DFT results

1. cooperite (platinum monosulfide): GFN1-xTB (tight binding) (remark: doubtful: it relaxed to a cell whose proportions differ from the given one's by over 8%) volume per atom 19 Å³ per atom [measured: volume 18.36 Å³/atom (diffraction)]
2. 2H-silicon carbide, pressure: 10 GPa: optB88-vdW volume per atom 10 Å³ per atom [measured: SiC (P63mc) at ambient pressure: volume 10.34 Å³/atom (diffraction)]
3. Cs5K4As3 in P-3m1: r2SCAN+rVV10 volume per atom 37 Å³ per atom
4. Ni3InN in Pm-3m: PET-OMAD-S (machine-learned potential) volume per atom 11 Å³ per atom
5. caesium bismuthide (Cs3Bi) in Fm-3m: r²SCAN volume per atom 52 Å³ per atom
6. lithium metaarsenate (LiAsO3) in R3c, spin-unpolarized: HSE volume per atom 8 Å³ per atom [measured: LiAsO3 (R-3): volume 9.48 Å³/atom (diffraction)]
7. Tl3SbS4 in I-43m: r2SCAN+rVV10 volume per atom 28 Å³ per atom [measured: Tl3SbS4 (P1): volume 27.74 Å³/atom (diffraction)]
8. KNb(BO3)2 in R-3c: r2SCAN+rVV10 volume per atom 12 Å³ per atom
9. CuTl2Se in P4/nmm: r²SCAN volume per atom 25 Å³ per atom
10. Y3SeI2 in R-3m: r2SCAN+rVV10 volume per atom 27 Å³ per atom
11. PdPt3 in Pm-3m: r²SCAN volume per atom 15 Å³ per atom
12. TiSiO4 in I-4m2, -1.2% uniaxial strain along [110]: GGA-PBEsol volume per atom 10 Å³ per atom
13. KNaCr2S4 in Imma: GGA-PBE volume per atom 19 Å³ per atom
14. Ga4P3N in P-43m: GGA-PBEsol volume per atom 18 Å³ per atom
15. ScNi4B in P6/mmm: r²SCAN volume per atom 11 Å³ per atom
16. In3BP4 in P-43m: GFN1-xTB (tight binding) volume per atom 22 Å³ per atom
17. B2 RuAl in Pm-3m: r²SCAN volume per atom 13 Å³ per atom [measured: volume 13.39 Å³/atom (diffraction)]
18. rocksalt scandium monosulfide, pressure: 2 GPa: GGA-PBEsol volume per atom 17 Å³ per atom [measured: ScS (Fm-3m) at ambient pressure: volume 17.23 Å³/atom (diffraction)]
19. 3R-CuRhO2, under biaxial strain of +0.8% in the (0001) plane: optB88-vdW volume per atom 12 Å³ per atom [measured: unstrained CuRhO2 (R-3m): volume 11.71 Å³/atom (diffraction)]
20. Cs2AgYCl6 in Fm-3m: r²SCAN volume per atom 31 Å³ per atom
21. Na2WTcO6 in P-1: r²SCAN volume per atom 12 Å³ per atom
22. TaMo in Pm-3m: GGA-PBEsol volume per atom 16 Å³ per atom
23. CuAl2-type Ta2Ni: EAM (force field) volume per atom 15 Å³ per atom [measured: volume 15.69 Å³/atom (diffraction)]
24. cristobalite-type boron arsenate: PET-OMAD-S (machine-learned potential) volume per atom 12 Å³ per atom [measured: volume 11.26 Å³/atom (diffraction)]